According to r2SCAN+rVV10, K3UV2Se6 (C2/m) has a U local moment of 1.91 μB and a V local moment of 2.33 μB.

At the HSE06 level, Cs2K2HfS4 (C222, orthorhombic) shows a formation energy from the elements of -1.43 eV per atom.

According to r2SCAN+rVV10, CuTe2 (copper ditelluride) (Pnnm, orthorhombic) has a volume per atom of 24.6 Å^3/atom.

According to r2SCAN+rVV10, Cu(NH3)5F2·NH3 (P2_1, monoclinic) has a spacing between the uppermost valence band and the next one of like spin of 0.21 eV.

According to r2SCAN, LaNi2Au3 (P6/mmm, hexagonal) has a number of electrons in occupied 5d states per La atom of 2.1, a band center ε_5d − E_F of occupied La states of -3.06 eV, a number of electrons in occupied 4f states per La atom of 0.2, a band center ε_4f − E_F of occupied La states of -2.00 eV, a number of electrons in occupied 3d states per Ni atom of 9.0 and a band center ε_3d − E_F of occupied Ni states of -1.24 eV.

According to r2SCAN, the (10-14) surface of SrPt2Si (R-3m) has an E_vac − E_F of 3.86 eV.

According to r2SCAN, MnRu5Al6 (Cmmm) has a bulk modulus K of 195 GPa.

According to an estimate of Ce³⁺'s light (PBEsol ΔSCF and a learned potential's force constants), Ca2Lu2Si2O9 (P21/c) has an estimated Stokes shift of the Ce³⁺ emission of 0.21 eV and a predicted full width at half maximum of each of the two Ce³⁺ emission sub-bands at 300 K of 191 meV.

According to r2SCAN+rVV10 with HSE06 band edges, BaZnF4 (110) (Cmc2_1) covered by Ag3Sn (100) (Pmmn) (remark: this method failed a lab check: a barrier's change between two metals on one substrate) has an n-type barrier height of 2.83 eV and a p-type barrier height of 4.33 eV.

At the r2SCAN level, Sc2Ag2CrW3O16 (P-4m2, tetragonal) (remark: doubtful: the cell and its end members may not have kept one structure) shows an enthalpy of mixing ΔH_mix from the I-4m2 end members ScAgCr2O8 and ScAgW2O8 of -20.07 meV/atom.

According to r2SCAN, Fe3Al4Ti9N16 (P3m1, trigonal) has a calculated bandgap of 0.00 eV.

According to r2SCAN+rVV10, CsPbPSe4 (P21/m) has a formation energy relative to the convex hull of 0.0 meV/atom, a cohesive energy E_c of 3.31 eV per atom, a density of 5.24 g/cm³ and an E_form (SOC) of -0.667 eV per atom. Experimentally, CsPbPSe4 (orthorhombic, Pnma) has a density of 5.226 g/cm³ (calculated from X-ray cell).

At the r2SCAN+rVV10 level, a-SiO2–ZnO (60 mol% SiO2, 40 mol% ZnO) (remark: a learned potential made the glass; this method failed its lab check; its conductivities tend to be low) shows a κ_AF(100 K) of 0.387 W/m-K, a κ_AF(150 K) of 0.507 W/m-K, a κ_AF(200 K) of 0.589 W/m-K, a κ_AF(250 K) of 0.648 W/m-K, a κ_AF(400 K) of 0.753 W/m-K and a κ_AF(500 K) of 0.792 W/m-K.

According to r2SCAN, Hf2Ni2Ir2ZnAl (P-4m2, tetragonal) has a ρλ along the worst axis of 11.6 ×10⁻¹⁶ Ω m².

According to PBEsol, Ti3Ru2Ir (I4/mmm, tetragonal) (+2.4% isotropic strain within the (001) plane) has a volume per atom of 14.6 Å^3/atom.

According to r2SCAN, HfTa2N (P4/nmm, tetragonal) has a volume per atom of 15.1 Å^3/atom.